According to LDA, MoPAs in Cmc2$_1$ has an atomic volume of 15.2 A^3/atom.

According to PET-OMat-S (machine-learned potential), CdMn$_3$Se$_2$Te$_2$ in R3m (remark: not the ground state) has an atomic volume of 30.0 A^3/atom.

According to r2SCAN, a substitutionally disordered alloy of Ta$_x$V$_{1-x}$Ru (x = 0.733) in P4/mmm has an atomic volume of 15.2 A^3/atom.

According to r²SCAN+rVV10, yttrium platinum borocarbide (YPt$_2$B$_2$C) in I4/mmm has an atomic volume of 12.8 A^3/atom.

When CsSnCl3 (Pm-3m) is measured, the volume is 33.35 Å³/atom (diffraction). According to r²SCAN+rVV10, CsSnCl3 in R3c has an atomic volume of 33.6 A^3/atom.

According to Stillinger-Weber (force field), Cd2Zn3SeSTe3 in Cm has an atomic volume of 27.4 A^3/atom.

At the r2SCAN level, ordered Hf$_{0.5}$Zr$_{0.5}$Mo$_2$O$_8$ in Pm ((001) biaxial strain, ε = -0.8%) shows an atomic volume of 17.8 A^3/atom.

According to r²SCAN+rVV10, Pt$_2$Se$_3$ in R-3m has an atomic volume of 20.2 A^3/atom.

According to r²SCAN+rVV10+SOC, ordered SnS$_{1.5}$Te$_{0.5}$ in P-3m1 has an atomic volume of 25.7 A^3/atom.

At the r2SCAN level, NaInOS in Pmc2$_1$ shows an atomic volume of 21.3 A^3/atom.

At the r2SCAN level, ordered Hf$_{0.25}$Zr$_{0.75}$ in P6$_3$/mmc shows an atomic volume of 23.2 A^3/atom.

At the r2SCAN level, Cs4Na2Li2TeSe3 in Fmm2 (at 4.5 GPa) shows an atomic volume of 28.4 A^3/atom.

At the PBEsol level, MgAl2SeS2Te in P1 shows an atomic volume of 25.0 A^3/atom.

Experimentally, CrO3 (Ama2) has a volume of 14.71 Å³/atom (diffraction). According to r²SCAN+rVV10, CrO3 in C2/c has an atomic volume of 14.2 A^3/atom.

As measured, Cd (P63/mmc) has a volume of 21.59 Å³/atom (diffraction). At the optB88-vdW level, hcp cadmium shows an atomic volume of 22.6 A^3/atom.

As measured, unstrained Ti3Al (P63/mmc) has a volume of 16.72 Å³/atom (300 K, diffraction). According to r²SCAN+D3(BJ)-ATM, D019 trititanium aluminide ((10-10) biaxial strain, ε = +1.2%) has an atomic volume of 16.6 A^3/atom.

According to r2SCAN, ScMgZn4 in P6/mmm has an atomic volume of 16.8 A^3/atom.

Measurements on BN (F-43m) find a volume of 5.91 Å³/atom (diffraction). At the r2SCAN level, boron nitride (BN) in Amm2 shows an atomic volume of 24.4 A^3/atom.

According to r²SCAN+U+rVV10, FeCrF$_7$ in I4/m has an atomic volume of 12.1 A^3/atom.

At the r2SCAN level, ZrPtCoZn in I-4m2 shows an atomic volume of 15.4 A^3/atom.

At the r²SCAN+rVV10 level, VW$_2$Se$_4$S$_2$ in P3m1 shows an atomic volume of 20.3 A^3/atom.

In the lab, unstrained Fe3Ga (Pm-3m) shows a volume of 12.45 Å³/atom (diffraction). At the PBEsol level, L12 Fe$_3$Ga (+0.75% [111] uniaxial strain) shows an atomic volume of 11.7 A^3/atom.

Measurements on unstrained PdS2 (Pbca) find a volume of 18.99 Å³/atom (diffraction). According to PBEsol, palladium disulfide (PdS$_2$) in Pnnm ((100) biaxial strain, ε = +3.6%) has an atomic volume of 17.7 A^3/atom.

According to r2SCAN, Hf$_2$Fe$_2$Be$_{15}$ in R-3m has an atomic volume of 9.6 A^3/atom.

At the r²SCAN+rVV10 level, PaSBr$_3$ in C2/m shows an atomic volume of 29.9 A^3/atom.

At the r²SCAN+rVV10 level, Mg$_3$Hg$_4$S$_5$Se$_2$ in R3m shows an atomic volume of 25.2 A^3/atom.

According to r2SCAN, V2AgAl in I4/mmm has an atomic volume of 15.8 A^3/atom.

According to SevenNet-0+D3(BJ) (machine-learned potential), PNO$_2$F$_6$ in Cmmm (under 1.5 GPa pressure) has an atomic volume of 11.7 A^3/atom.

According to PBEsol, WRu4NiAl2 in R-3m (-1.2% biaxial strain in the (10-10) plane) has an atomic volume of 13.1 A^3/atom.

At the PBEsol level, InBAl$_2$N$_4$ in P3m1 shows an atomic volume of 10.5 A^3/atom.

According to r²SCAN+rVV10, Cr$_2$Se$_2$S in C2/c has an atomic volume of 18.7 A^3/atom.

According to WC, NbP2 in C2/m (+2% biaxial strain in the (001) plane) has an atomic volume of 16.2 A^3/atom.